DFT results

Calculations on cubic ZrSrO3 (space group Pm-3m, no. 221) with GGA-PBE yield a direction-averaged optical dielectric constant of 4.585, a n_avg (long-wavelength limit, mean over directions) of 2.141 and an optical birefringence (extraordinary minus ordinary) of 0.000. With GGA-PBEsol, we obtain for CdTe (+1.5% biaxial strain in the (001) plane, other dimensions held) an average distance from each atom to its closest neighbor of 2.843 Å, a min. Te–1NN distance of 2.843 Å and a longest Te bond length in the first coordination shell of 2.843 Å. With r²SCAN, we obtain for tetragonal PtCo3 (space group I4/mmm, no. 139) a mass per unit volume of 12.71 g/cm^3, a cohesive energy (E_coh) of 5.03 eV atom⁻¹ and a DOS(E_F) of 0.796 per eV per atom. Calculations on tetragonal SnCuAg2 (space group I-4m2, no. 119) with r²SCAN yield an elastic stiffness coefficient c33 of 112.0 GPa, an elastic stiffness coefficient c44 of 33.50 GPa, an intraband plasma frequency ω_p (isotropic average) of 6.620 eV, a Drude plasma frequency for light polarized in the basal plane of 6.934 eV, an intraband plasma frequency ω_p (E ∥ c) of 5.942 eV and an orientationally averaged ρλ figure of merit of 13.34 10⁻¹⁶ Ω m². As measured, Cu2GeS3 (Cc) has a band gap of 1.65 eV (powder, 295 K, quantum-efficiency edge). With HSE06, we obtain for monoclinic Cu2GeS3 a calculated minimum direct energy gap of 1.20 eV. With PBE-D3(BJ), we obtain for zeolitic SiO2 of FER topology under 2 bar at 290 K a relative energy (quartz form = 0) of 10.3 kJ/mol per T. With r²SCAN+rVV10, we obtain for tetragonal NiNa2O2 (space group I4/mmm, no. 139) a bulk modulus of 53 GPa. Calculations on tetragonal PdHgCs2Br6 (space group I4/mmm, no. 139) with an optimally tuned hybrid (PBE-based) yield a tuned amount of Fock exchange in the short range of 21.3 % and a spread of the Wannier function used for tuning of 2.42 Å².